Computed values

formula & space group & lab value & method & remark & result \\
\hline
triclinic Ta4Rh5Ir & P-1 & - & r2SCAN & - & hull distance 46 meV/atom; E_coh 7.20 eV atom⁻¹; N(E_F) 0.70 per eV per atom; bare Sommerfeld coefficient 16.5 mJ/(mol K²); density 15.51 g/cc; ΔH_f (incl. SOC) -0.585 eV atom⁻¹ \\
orthorhombic La2Rh2Al & Immm & - & r2SCAN & - & hull distance 28 meV/atom; E_coh 5.28 eV atom⁻¹; N(E_F) 0.67 per eV per atom; bare Sommerfeld coefficient 7.90 mJ/(mol K²); density 7.60 g/cc \\
tetragonal Ag2BeSiSe4 & I-4 & - & r2SCAN+rVV10, harmonic & - & phonon cutoff frequency from r2SCAN 502 cm^-1; harmonic vibrational entropy at 298 K from r2SCAN 284.8 J/(mol K); r2SCAN imaginary soft-mode frequency (most negative value, 0 if none) 0 cm^-1; one-dimensional root-mean-square displacement of silver at 0 K from r2SCAN 0.0543 Å; mean vibration frequency of silver atoms with the r²SCAN meta-GGA 75 cm^-1; average spring constant of silver atoms at the r2SCAN level with a dispersion correction 51 N/m \\
melt-quenched amorphous In0.59Sn0.41O1.705 & - & - & r2SCAN+rVV10 & a learned potential made the glass & phonon entropy S_ph (T = 300 K) 2.56 k_B per atom; ZPVE 63.8 meV/atom \\
tetragonal Sc2Au6Zn & P4_2/mnm & - & r2SCAN & - & hull distance 43 meV/atom; E_coh 3.95 eV atom⁻¹; N(E_F) 0.36 per eV per atom; bare Sommerfeld coefficient 7.65 mJ/(mol K²); density 14 g/cc; ΔH_f (incl. SOC) -0.620 eV atom⁻¹ \\
orthorhombic CoPt3Ni4 & Imm2 & - & PBEsol+DMFT & - & electronic specific heat coefficient 107.52 mJ/(mol K²) \\
orthorhombic SrCaCoF7 & Pnma & - & r2SCAN+U & - & vibrational contribution to the entropy at 50 K 22 J/(mol K); vibrational contribution to the entropy at 100 K 75 J/(mol K); vibrational contribution to the entropy at 200 K 178 J/(mol K); vibrational contribution to the entropy at 298 K 259 J/(mol K); vibrational contribution to the entropy at 600 K 419 J/(mol K); vibrational contribution to the entropy at 1000 K 544 J/(mol K) \\
LaCuSn & F-43m & - & r2SCAN & - & hull distance 10 meV/atom; E_coh 4.35 eV atom⁻¹; N(E_F) 0.07 per eV per atom; bare Sommerfeld coefficient 0.45 mJ/(mol K²); density 7.00 g/cc; ΔH_f (incl. SOC) -0.659 eV atom⁻¹ \\
tetragonal Ir2MoIn & P4/mmm & - & r2SCAN & - & hull distance 81 meV/atom; E_coh 5.82 eV atom⁻¹; N(E_F) 0.47 per eV per atom; bare Sommerfeld coefficient 4.44 mJ/(mol K²); density 15.69 g/cc; ΔH_f (incl. SOC) -0.231 eV atom⁻¹ \\
a-B26Fe62Nb12 & - & - & r2SCAN & a learned potential made the glass & phonon entropy S_ph (T = 300 K) 2.84 k_B per atom; ZPVE 52.8 meV/atom \\
NbMo2Te2Se4 & P3m1 & - & r2SCAN+rVV10 & - & hull distance 81 meV/atom; E_coh 4.45 eV atom⁻¹; N(E_F) 0.20 per eV per atom; bare Sommerfeld coefficient 4.23 mJ/(mol K²); density 6.79 g/cc; ΔH_f (incl. SOC) -0.608 eV atom⁻¹ \\
amorphous Ba-doped Al$_{2}$O$_{3}$ (21 cation % Ba) & - & - & r2SCAN+rVV10 & a learned potential made the glass & phonon entropy S_ph (T = 300 K) 2.07 k_B per atom; ZPVE 82.3 meV/atom \\
Li3CaCoN3 & R-3 & - & r2SCAN & - & hull distance 34 meV/atom; E_coh 3.75 eV atom⁻¹; N(E_F) 0.33 per eV per atom; bare Sommerfeld coefficient 6.24 mJ/(mol K²); density 3.09 g/cc \\
tetragonal Ti2WZn & P4/mmm & - & r2SCAN & - & hull distance 20 meV/atom; E_coh 4.84 eV atom⁻¹; N(E_F) 0.83 per eV per atom; bare Sommerfeld coefficient 7.80 mJ/(mol K²); density 9.08 g/cc; ΔH_f (incl. SOC) -0.132 eV atom⁻¹ \\
tetragonal MgCo4Zn8 & I4/mmm & - & r2SCAN & - & hull distance 32 meV/atom; E_coh 2.55 eV atom⁻¹; N(E_F) 0.29 per eV per atom; bare Sommerfeld coefficient 9.0 mJ/(mol K²); density 7.33 g/cc \\
orthorhombic FeNi4Pt3 & Immm & - & r2SCAN & - & hull distance 17 meV/atom; E_coh 5.22 eV atom⁻¹; N(E_F) 0.82 per eV per atom; bare Sommerfeld coefficient 15.36 mJ/(mol K²); density 14.31 g/cc; ΔH_f (incl. SOC) -0.172 eV atom⁻¹ \\
C15 LaCo2 & Fd-3m & - & PBEsol+DMFT & - & electronic specific heat coefficient 19.704 mJ/(mol K²) \\
tetragonal CoAlGe & P4/nmm & - & PBEsol+DMFT & - & electronic specific heat coefficient 5.292 mJ/(mol K²) \\
SnVO2 & P21/c & - & PET-OMat, harmonic, on a structure that the potential relaxed and DFT didn't & - & upper-to-lower edge frequency ratio of the lowest phonon band gap (machine-learning potential, 1 if no gap) 1; E_ZP (ML potential) 53.9 meV/atom; S_vib (298 K, MLIP) 99.2 J/(mol K) \\
trigonal SrFeRuO6 & P312 & - & r2SCAN+U & - & C_V at 50 K 27.0 J/(mol K); C_V at 100 K 66.6 J/(mol K); C_V at 200 K 131.4 J/(mol K); C_V at 298 K 168.3 J/(mol K); C_V at 600 K 207.0 J/(mol K); C_V at 1000 K 217.8 J/(mol K) \\
SrBi3 & Pm-3m & Sommerfeld coefficient 10.24 mJ/(mol K²) (from the heat capacity, on a single crystal) & r2SCAN & - & superconducting gap Δ 0.87 meV; spread in the pairing gap Δ 34 %; London magnetic penetration depth 46 nm; superconducting coherence length 110 nm; electronic specific heat coefficient γ including electron-phonon enhancement 9.8 mJ/(K² mol of formula units); total DOS at the Fermi level (both spins) 0.44 per eV per atom \\
hexagonal Ca3Pt2In3 & P-62m & - & r2SCAN & - & hull distance 96 meV/atom; E_coh 3.86 eV atom⁻¹; N(E_F) 0.63 per eV per atom; bare Sommerfeld coefficient 11.84 mJ/(mol K²); density 7.28 g/cc; ΔH_f (incl. SOC) -0.735 eV atom⁻¹ \\
La2MnAuN & P4/mmm & - & r2SCAN & - & hull distance 30 meV/atom; E_coh 4.80 eV atom⁻¹; N(E_F) 0.62 per eV per atom; bare Sommerfeld coefficient 7.25 mJ/(mol K²); density 8.42 g/cc; ΔH_f (incl. SOC) -0.951 eV atom⁻¹ \\
hexagonal Sc3AsTe3 & P6_3/m & - & r2SCAN+rVV10 & - & hull distance 80 meV/atom; E_coh 4.73 eV atom⁻¹; N(E_F) 0.06 per eV per atom; bare Sommerfeld coefficient 0.98 mJ/(mol K²); density 4.65 g/cc; ΔH_f (incl. SOC) -1.404 eV atom⁻¹ \\